Simulation summary

cubic AlLiSi (F-43m), -2% biaxial strain in the (110) plane
functional: DFT (PBEsol)
lowest optical phonon at the zone centre (negative if imaginary): 351.8 cm⁻¹

tetragonal Al₂GaBN₄ (I-42m)
functional: PET-MAD-S 1.6+D3(BJ) (machine-learned potential)
lowest optical phonon at the zone centre (negative if imaginary): 272.2 cm⁻¹

full-Heusler SnPd₂Sc
functional: DFT-LDA
lowest optical phonon at the zone centre (negative if imaginary): 80.26 cm⁻¹

half-Heusler CoZrAs
functional: DFT (r2SCAN)
lowest optical phonon at the zone centre (negative if imaginary): 217.8 cm⁻¹

ferroelectric orthorhombic hafnium dioxide
functional: DFT (PBE)
lowest optical phonon at the zone centre (negative if imaginary): 116.4 cm⁻¹
mean electronic relative permittivity: 4.992
observed: HfO2 (phase not stated): electronic permittivity = 4 (from refractive index squared)

tetragonal barium peroxide (I4/mmm), +2.4% biaxial strain in the (001) plane, other dimensions held
functional: DFT (PBEsol)
lowest optical phonon at the zone centre (negative if imaginary): 94.56 cm⁻¹

α-titanium, -2.4% biaxial strain in the (0001) plane, other dimensions held
functional: MEAM (force field)
lowest optical phonon at the zone centre (negative if imaginary): 170.6 cm⁻¹

double perovskite cesium silver indium bromide (Fm-3m)
functional: DFT (PBEsol)
lowest optical phonon at the zone centre (negative if imaginary): 12.11 cm⁻¹

tetragonal Co₂LaB₂ (I4/mmm), +3% uniaxial strain along [001]
functional: DFT (PBEsol)
lowest optical phonon at the zone centre (negative if imaginary): 118.9 cm⁻¹
resistivity from phonons at 300 K (in the basal plane): 25.20 μΩ cm
resistivity from phonons at 300 K (along c): 17.37 μΩ cm
electron-phonon coupling constant λ: 0.331
electrons' mean free path at 300 K: 6.978 nm
observed: unstrained Co2LaB2 (I4/mmm): resistivity = 70 μΩ cm (polycrystal, 300 K, DC four-probe)

β-tin (I4₁/amd)
functional: DFT (r2SCAN)
lowest optical phonon at the zone centre (negative if imaginary): 49.25 cm⁻¹

orthorhombic W₂TaAg (Cmm2)
functional: PET-OMat-S (machine-learned potential)
lowest optical phonon at the zone centre (negative if imaginary): 25.95 cm⁻¹

tetragonal Al₃SbAs₂ (I-4m2)
functional: PET-OMAD-S (machine-learned potential)
lowest optical phonon at the zone centre (negative if imaginary): 69.18 cm⁻¹

cubic VInBa₂O₆ (Fm-3m)
functional: DFT (PBEsol)
lowest optical phonon at the zone centre (negative if imaginary): 93.20 cm⁻¹
mean lattice thermal conductivity at 300 K: 4.349 W/(m K)
mean lattice thermal conductivity at 300 K with a single isotope of each element: 4.355 W/(m K)

tetragonal Al₂RhNi (P4/mmm)
functional: PET-OMat-S (machine-learned potential)
lowest optical phonon at the zone centre (negative if imaginary): 146.6 cm⁻¹

L12 Ni₃Ge, at 8 GPa
functional: DFT (PBEsol)
lowest optical phonon at the zone centre (negative if imaginary): 185.6 cm⁻¹

rhombohedral BAlN₂ (R3m)
functional: DFT (PBEsol)
lowest optical phonon at the zone centre (negative if imaginary): 300.7 cm⁻¹
mean lattice thermal conductivity at 300 K: 31.98 W/(m K)
lattice thermal conductivity across the c axis at 300 K: 27.84 W/(m K)
lattice thermal conductivity along the c axis at 300 K: 40.26 W/(m K)
mean lattice thermal conductivity at 300 K with a single isotope of each element: 32.36 W/(m K)

Zr4Al2CN (P-3m1)
functional: DFT (r2SCAN)
lowest optical phonon at the zone centre (negative if imaginary): 74.03 cm⁻¹

vacancy-ordered double perovskite Cs2TeBr6 (Fm-3m)
functional: DFT (PBEsol)
lowest optical phonon at the zone centre (negative if imaginary): 28.63 cm⁻¹

hexagonal hafnium diboride
functional: DFT (PBE)
lowest optical phonon at the zone centre (negative if imaginary): 437.9 cm⁻¹

tetragonal ordered AlAs₀.₅Sb₀.₅ (P-4m2), -2% biaxial strain in the (001) plane
functional: DFT (PBEsol)
lowest optical phonon at the zone centre (negative if imaginary): 71.11 cm⁻¹

delafossite CuAlO2 (R-3m)
functional: DFT (PBE)
lowest optical phonon at the zone centre (negative if imaginary): 152.1 cm⁻¹

trigonal Ag₂CdS₂ (P-3m1)
functional: vdW-DF-C09
lowest optical phonon at the zone centre (negative if imaginary): 87.01 cm⁻¹

YTe (P-6m2)
functional: PET-OMat-S (machine-learned potential)
lowest optical phonon at the zone centre (negative if imaginary): 150.1 cm⁻¹

TaB (Cmcm)
functional: DFT (PBEsol)
lowest optical phonon at the zone centre (negative if imaginary): 169.1 cm⁻¹
electron-phonon coupling constant λ: 0.238
electrons' mean free path at 300 K: 18.04 nm

trigonal Zn₂HgSe₂Te (P3m1)
functional: Stillinger-Weber (force field)
lowest optical phonon at the zone centre (negative if imaginary): 40.75 cm⁻¹

tetragonal Cu₅Ni₄Pt (P4/mmm)
functional: MACE-MPA-0 (machine-learned potential)
lowest optical phonon at the zone centre (negative if imaginary): 71.32 cm⁻¹

tetragonal LiKSe (P4/nmm), on the lattice of KLiTe
functional: DFT-LDA
lowest optical phonon at the zone centre (negative if imaginary): 67.06 cm⁻¹

LaCu2 (P6/mmm), at 10 GPa
functional: optB88-vdW
lowest optical phonon at the zone centre (negative if imaginary): 138.8 cm⁻¹

Al2BAs3 (P3m1), +3.6% shear strain between [1-100] and [0001]
functional: DFT (PBEsol)
lowest optical phonon at the zone centre (negative if imaginary): 59.91 cm⁻¹
mean lattice thermal conductivity at 300 K: 27.76 W/(m K)
lattice thermal conductivity across the c axis at 300 K: 29.93 W/(m K)
lattice thermal conductivity along the c axis at 300 K: 23.42 W/(m K)
mean lattice thermal conductivity at 300 K with a single isotope of each element: 27.92 W/(m K)

Ti2NbCN2 (P-3m1)
functional: MACE-MPA-0 (machine-learned potential)
lowest optical phonon at the zone centre (negative if imaginary): 120.2 cm⁻¹

tetragonal GaIn₂As₃ (I-4m2)
functional: DFT (r2SCAN)
lowest optical phonon at the zone centre (negative if imaginary): 52.99 cm⁻¹

Ti3CN2 (P-3m1)
functional: DFT (PBEsol)
lowest optical phonon at the zone centre (negative if imaginary): 182.2 cm⁻¹